DFT results

With r2SCAN meta-GGA, we obtain for V_Zn⁰ in γ-Ir2Zn11 (8c position, (x, y, z) = (0.39, 0.39, 0.39), zinc-rich environment) a formation energy of the unrelaxed defect of 1.35 eV and a net moment change of 0.0 Bohr magnetons.
Calculations on Y2FeNiC (space group P4/mmm, No. 123) with r2SCAN meta-GGA yield a Vzz(Y) of -17.8 ×10²¹ V/m², an EFG asymmetry (Y) of 0.13, a Vzz(Fe) of -13.3 ×10²¹ V/m², an EFG asymmetry (Fe) of 0.00, a Vzz(Ni) of 0.51 ×10²¹ V/m² and an EFG asymmetry (Ni) of 0.00.
Calculations on K2NpPuS4 (space group P2/m, No. 10) with r2SCAN+rVV10 yield an energy above the convex hull of 0.0 meV/atom, an energy of cohesion of 4.81 eV per atom, a theoretical density of 5.31 g/cm^3 and a formation energy per atom including spin-orbit coupling of -1.929 eV per atom.
With r2SCAN meta-GGA, we obtain for the (110) surface of YSc2Ir3 (space group P4/mmm, No. 123) (6.8 Å thick layer) a mean nearest-neighbour distance of 2.764 Å, a slab thickness d between the centres of the outermost atoms of 5.121 Å and a shortest interatomic distance of 2.677 Å.
Calculations on Sr2PdCuN (space group P4/mmm, No. 123) with r2SCAN meta-GGA yield a n(Pd 4d) per atom summed over filled states of 9.8, a normalized first moment of the occupied Pd 4d projected density of states about EF of -2.26 eV, a n(Cu 3d) per atom summed over filled states of 9.5, a normalized first moment of the occupied Cu 3d projected density of states about EF of -3.24 eV, a n(N 2p) per atom summed over filled states of 4.7 and a normalized first moment of the occupied N 2p projected density of states about EF of -2.95 eV.
With r2SCAN+rVV10, we obtain for a neutral As vacancy in CuAu-ordered Ga2SbAs (space group P-4m2) (As-rich) a formation energy of the unrelaxed defect of 3.81 eV.
With r2SCAN meta-GGA, we obtain for FeCo7 (space group Cmmm, No. 65) a bulk modulus K of 207 GPa.
With r2SCAN meta-GGA, we obtain for TlReO4 (space group P21/c) a n(Tl 6s) per atom summed over filled states of 1.9, a centre of gravity of the occupied Tl 6s states with respect to the top of the valence band of -1.97 eV, a n(Tl 6p) per atom summed over filled states of 0.4, a centre of gravity of the occupied Tl 6p states with respect to the top of the valence band of -3.62 eV, a n(Re 5d) per atom summed over filled states of 3.9 and a centre of gravity of the occupied Re 5d states with respect to the top of the valence band of -4.81 eV.
Calculations on Ba3Pd2Ag (space group R-3c, No. 167) with r2SCAN meta-GGA yield a G of 11.7 GPa, an elastic modulus of 31.6 GPa, a Poisson's ratio (μ) of 0.35, a theoretical density of 6.17 g/cm^3, a modulus of hydrostatic compression of 34.7 GPa and a universal anisotropy factor AU of 0.66.
With r2SCAN+rVV10, we obtain for AgCuSF6 (space group P-1, No. 2) a volume per atom of 13 Å3/atom.
Experiment gives MgV2O4 (I41/amd) an ordered moment of 0.7 μB (for V, neutron diffraction). Calculations on MgV2O4 (space group I41/amd, No. 141) with r2SCAN meta-GGA (remark: not the ground state) yield a spin polarization P close to the Fermi level of 99.54 % and a largest local spin magnetic moment μ_spin of 1.647 Bohr magnetons.
With HSE06 hybrid DFT, we obtain for Rb2Mg(SeO3)2 (space group R-3m, No. 166) a calculated Eg^dir of 6.15 eV and a calculated Eg^SOC of 6.10 eV.